Calculated properties

compound  space group  functional  estimated ΔE_Stokes(Ce³⁺) [eV]  estimated FWHM of each of the two Ce³⁺ emission bands at 300 K [meV]
Li16BaLa7Al7SiO32  I-4  an estimate of Ce³⁺'s light (PBEsol ΔSCF and a learned potential's force constants)  0.20  186
Sr3GeO5  P4/ncc  an estimate of Ce³⁺'s light (r2SCAN+U ΔSCF and a learned potential's force constants)  0.39  251